Experimental results

## Li3Sb (Fm-3m, Z = 4, diffraction)
Experimental results
unit cell volume: 282.2 Å³

## LiAlC4H12 (P21/c, Z = 4, 100 K, diffraction)
Experimental results
unit cell volume: 702.1 Å³

## HoGe2Pt (Immm, 32 atoms per cell, diffraction)
Experimental results
unit cell volume: 616.6 Å³

## Cu2S (high digenite, cubic, Fm-3m, 12 atoms per cell)
Experimental results
unit cell volume: 187.6 Å³

## YbB12 (Fm-3m, 52 atoms per cell, 140 K, diffraction)
Experimental results
unit cell volume: 414.9 Å³

## Zr3Al2 (P42/mnm, 20 atoms per cell)
Experimental results
unit cell volume: 407.6 Å³

## KAlF4 (H0_8, P4/mmm, Z = 1)
Experimental results
unit cell volume: 77.94 Å³

## CsNiI3 (P63/mmc, Z = 2, 100 K, diffraction)
Experimental results
unit cell volume: 364.1 Å³

## Sr2CuH6O6 (P21/c, Z = 2, 296 K, diffraction)
Experimental results
unit cell volume: 288.2 Å³

## K2Mo6S6 (P63/m, 14 atoms per cell)
Experimental results
unit cell volume: 299.1 Å³

## ZnCr2O4 (spinel, Fd-3m, Z = 8)
Experimental results
unit cell volume: 577.6 Å³

## BaMgSi (anti-PbFCl type, P4/nmm, Z = 2)
Experimental results
unit cell volume: 167.3 Å³

## Sr5Mn5O13 (P4/m, Z = 1, 293 K, diffraction)
Experimental results
unit cell volume: 282.8 Å³

## Si3N4 (α, P31c, Z = 4)
Experimental results
unit cell volume: 293.6 Å³

## PI3 (hexagonal, P63, Z = 2, single crystal, rotating-crystal X-ray diffraction)
Experimental results
unit cell volume: 326.2 Å³

## TaN (P6/mmm, 6 atoms per cell, diffraction)
Experimental results
unit cell volume: 67.86 Å³

## Nb2C (Mo2C type, P-3m1, Z = 1)
Experimental results
unit cell volume: 41.9 Å³

## Pb2F2O (P42/nmc, 20 atoms per cell, single crystal, X-ray diffraction)
Experimental results
unit cell volume: 380.5 Å³

## Ca3Al2Si3O12 (Ia-3d, Z = 8, 103 K, diffraction)
Experimental results
unit cell volume: 1660 Å³

## C4H2O3N4Cl2 (P21/c, Z = 4, 100 K, diffraction)
Experimental results
unit cell volume: 783 Å³

## C8H16CuN8Pt (P-1, 34 atoms per cell, 298 K, diffraction)
Experimental results
unit cell volume: 353.9 Å³

## YbIn3 (Pm-3m, Z = 1, diffraction)
Experimental results
unit cell volume: 98.04 Å³

## MoI3 (orthorhombic, dimerized chains, Pmmn, 16 atoms per cell, single crystal, 295 K, single-crystal x-ray diffraction)
Experimental results
unit cell volume: 562 Å³

## MgCO3 (magnesite, R-3c, hexagonal axes, Z = 6)
Experimental results
unit cell volume: 278.8 Å³

## EuAg5In (Pnma, Z = 4)
Experimental results
unit cell volume: 588.9 Å³

## Sr2FeMoO6 (tetragonal double perovskite, I4/m, 20 atoms per cell, ceramic, 298 K, slightly oxygen-deficient, 88% Fe/Mo ordering, X-ray diffraction)
Experimental results
unit cell volume: 243.9 Å³

## Ag2MgCrF7 (Imma, 44 atoms per cell, powder)
Experimental results
unit cell volume: 578.1 Å³

## YbSi2 (I41/amd, 12 atoms per cell)
Experimental results
unit cell volume: 215.2 Å³

## Sb2S3 (Pnma, 20 atoms per cell, diffraction)
Experimental results
unit cell volume: 487.4 Å³

## K2CeF6 (hexagonal, P-62m, Z = 1)
Experimental results
unit cell volume: 136.6 Å³

## TiZn3 (L1_2, Pm-3m, 4 atoms per cell)
Experimental results
unit cell volume: 61.17 Å³

## BiNa (L1_0, P4/mmm, Z = 1)
Experimental results
unit cell volume: 57.46 Å³